formula  symmetry  method  remark  result  experiment
Y2Zr2O7  P21  r2SCAN  -  theoretical lowest direct bandgap 4.80 eV  -
LiNb2O5  C2/m  HSE06  -  theoretical lowest direct bandgap 1.08 eV; theoretical band gap in the presence of spin-orbit coupling 0.96 eV; ρ 4.86 g/cm^3; decomposition energy (negative if stable) 76 meV atom⁻¹  -
C14H16CdN2O6S  C2/c, monoclinic  r²SCAN+rVV10  -  theoretical lowest direct bandgap 2.83 eV  -
Na3OsH7  P42/mnm, tetragonal  HSE06  -  theoretical lowest direct bandgap 3.92 eV; theoretical band gap in the presence of spin-orbit coupling 3.79 eV; theoretical smallest same-k valence-to-conduction gap with SOC 3.79 eV  -
SiH2SeS  P1, triclinic  HSE06  -  theoretical lowest direct bandgap 2.11 eV; theoretical band gap in the presence of spin-orbit coupling 1.62 eV  -
CsKCo2Br6  C2/c, monoclinic  r²SCAN+U+rVV10  -  theoretical lowest direct bandgap 3.06 eV  -
SnO(SO4)  C2/c, monoclinic  GW (G0W0@r²SCAN)  -  theoretical lowest direct bandgap 6.07 eV; VBM quasiparticle weight Z 0.77; Z factor at the conduction band edge 0.84; theoretical band gap in the presence of spin-orbit coupling 6.05 eV; theoretical smallest same-k valence-to-conduction gap with SOC 6.08 eV  -
GeSeS  P21/c  r²SCANh  -  theoretical lowest direct bandgap 3.07 eV; theoretical band gap in the presence of spin-orbit coupling 2.85 eV; ρ 3.70 g/cm^3; decomposition energy (negative if stable) 10 meV atom⁻¹  GeSeS (β): density 3.6 g/cm³ (after shock compression)
A-type thulium oxyorthosilicate  -  HSE06  4f levels left out  theoretical lowest direct bandgap 6.79 eV  -
Tutton salt Tl2Cu(SeO4)2·6H2O  -  HSE06  -  theoretical lowest direct bandgap 4.26 eV; theoretical band gap in the presence of spin-orbit coupling 4.22 eV  -
CdZnSe2  R3m  GW (G0W0@r²SCAN)  -  theoretical lowest direct bandgap 2.00 eV; VBM quasiparticle weight Z 0.77; Z factor at the conduction band edge 0.80; theoretical band gap in the presence of spin-orbit coupling 1.88 eV; theoretical smallest same-k valence-to-conduction gap with SOC 1.88 eV  CdZnSe2 (alloy, F-43m): band gap 2.1 eV (experimental value quoted from Adachi's 2009 compilation)
tetragonal thallium monoselenide  I4/mcm, tetragonal  HSEsol  -  theoretical lowest direct bandgap 0.95 eV; theoretical band gap in the presence of spin-orbit coupling 0.44 eV; ρ 8.50 g/cm^3; decomposition energy (negative if stable) -23 meV atom⁻¹  smallest direct gap 0.99 eV (in the basal plane, polarised optical measurement), band gap 0.74 eV (298 K), density 8.15 g/cm³ (tetragonal)
AgIn3As2Te2  P-4m2  HSE06  -  theoretical lowest direct bandgap 0.42 eV  -
BiCuSnSe3  P21/m  HSE06  -  theoretical lowest direct bandgap 1.19 eV; theoretical band gap in the presence of spin-orbit coupling 0.64 eV; theoretical smallest same-k valence-to-conduction gap with SOC 0.81 eV  -
white P  P-1  HSE06  -  theoretical lowest direct bandgap 3.80 eV  band gap 1.9 eV (fibrous red phosphorus)
RuGa2  Fddd, orthorhombic  HSE06  -  theoretical lowest direct bandgap 1.50 eV; theoretical band gap in the presence of spin-orbit coupling 0.57 eV  optical gap 0.85 eV (300 K, direct)